First-principles data

YHf<sub>2</sub>Ga<sub>4</sub> (space group I4/mmm)
functional: DFT (r2SCAN)
convex hull distance ΔE<sub>hull</sub>: 116 meV/atom
cohesive energy of the solid: 4.59 eV atom⁻¹
DOS at E<sub>F</sub>: 0.57 per eV per atom
bare linear specific-heat coefficient γ<sub>b</sub>: 9.38 mJ/(mol K²)
ρ: 8.88 g cm⁻³
DFT+SOC formation energy: -0.561 eV atom⁻¹

BaBi (space group P6<sub>3</sub>/mmc)
functional: r2SCAN+rVV10
convex hull distance ΔE<sub>hull</sub>: 31 meV/atom
cohesive energy of the solid: 3.46 eV atom⁻¹
DOS at E<sub>F</sub>: 0.36 per eV per atom
bare linear specific-heat coefficient γ<sub>b</sub>: 1.70 mJ/(mol K²)
ρ: 6.45 g cm⁻³
DFT+SOC formation energy: -1.077 eV atom⁻¹

LiMg<sub>2</sub>Ag (space group Fm-3m)
functional: DFT (r2SCAN)
convex hull distance ΔE<sub>hull</sub>: 0.0 meV/atom
cohesive energy of the solid: 2.16 eV atom⁻¹
DOS at E<sub>F</sub>: 0.32 per eV per atom
bare linear specific-heat coefficient γ<sub>b</sub>: 3.04 mJ/(mol K²)
ρ: 3.70 g cm⁻³

PuPdPH (space group P-6m2)
functional: DFT (r2SCAN)
convex hull distance ΔE<sub>hull</sub>: 0.0 meV/atom
cohesive energy of the solid: 4.17 eV atom⁻¹
DOS at E<sub>F</sub>: 0.75 per eV per atom
bare linear specific-heat coefficient γ<sub>b</sub>: 7.08 mJ/(mol K²)
ρ: 10.56 g cm⁻³
DFT+SOC formation energy: -0.896 eV atom⁻¹

Cs2CuBrCl3 (space group I4mm)
functional: r2SCAN+rVV10
convex hull distance ΔE<sub>hull</sub>: 25 meV/atom
cohesive energy of the solid: 3.21 eV atom⁻¹
DOS at E<sub>F</sub>: 0.12 per eV per atom
bare linear specific-heat coefficient γ<sub>b</sub>: 1.96 mJ/(mol K²)
ρ: 4.01 g cm⁻³

La<sub>4</sub>CS<sub>3</sub> (space group P2/c)
functional: DFT (r2SCAN)
convex hull distance ΔE<sub>hull</sub>: 4 meV/atom
cohesive energy of the solid: 5.93 eV atom⁻¹
DOS at E<sub>F</sub>: 0.39 per eV per atom
bare linear specific-heat coefficient γ<sub>b</sub>: 7.28 mJ/(mol K²)
ρ: 5.58 g cm⁻³

Cr3Se8 (space group R-3)
functional: DFT (r2SCAN)
convex hull distance ΔE<sub>hull</sub>: 31 meV/atom
cohesive energy of the solid: 3.33 eV atom⁻¹
DOS at E<sub>F</sub>: 0.03 per eV per atom
bare linear specific-heat coefficient γ<sub>b</sub>: 0.7 mJ/(mol K²)
ρ: 5.68 g cm⁻³

AuSb<sub>2</sub>P (space group Pmm2)
functional: DFT (r2SCAN)
convex hull distance ΔE<sub>hull</sub>: 101 meV/atom
cohesive energy of the solid: 2.96 eV atom⁻¹
DOS at E<sub>F</sub>: 0.29 per eV per atom
bare linear specific-heat coefficient γ<sub>b</sub>: 2.68 mJ/(mol K²)
ρ: 8.49 g cm⁻³
DFT+SOC formation energy: 0.017 eV atom⁻¹

Mg<sub>4</sub>RhPdGe<sub>2</sub> (space group P-6m2)
functional: DFT (r2SCAN)
convex hull distance ΔE<sub>hull</sub>: 46 meV/atom
cohesive energy of the solid: 3.51 eV atom⁻¹
DOS at E<sub>F</sub>: 0.17 per eV per atom
bare linear specific-heat coefficient γ<sub>b</sub>: 3.20 mJ/(mol K²)
ρ: 5.35 g cm⁻³

Sc<sub>4</sub>FeGa<sub>12</sub> (space group Im-3m)
functional: DFT (r2SCAN)
convex hull distance ΔE<sub>hull</sub>: 15 meV/atom
cohesive energy of the solid: 3.70 eV atom⁻¹
DOS at E<sub>F</sub>: 0.31 per eV per atom
bare linear specific-heat coefficient γ<sub>b</sub>: 12.6 mJ/(mol K²)
ρ: 6.28 g cm⁻³

GdYbCd<sub>2</sub> (space group Fm-3m)
functional: DFT (r2SCAN)
convex hull distance ΔE<sub>hull</sub>: 5 meV/atom
cohesive energy of the solid: 2.43 eV atom⁻¹
DOS at E<sub>F</sub>: 0.80 per eV per atom
bare linear specific-heat coefficient γ<sub>b</sub>: 7.56 mJ/(mol K²)
ρ: 8.71 g cm⁻³
DFT+SOC formation energy: -0.385 eV atom⁻¹

NbAs<sub>2</sub> (space group C2/m)
functional: DFT (r2SCAN)
convex hull distance ΔE<sub>hull</sub>: 0.0 meV/atom
cohesive energy of the solid: 4.67 eV atom⁻¹
DOS at E<sub>F</sub>: 0.07 per eV per atom
bare linear specific-heat coefficient γ<sub>b</sub>: 0.48 mJ/(mol K²)
ρ: 7.38 g cm⁻³
experiment: Sommerfeld coefficient = 0.45 mJ/(mol K²) (from the specific heat, on a single crystal), density = 7.41 g/cm³ (monoclinic)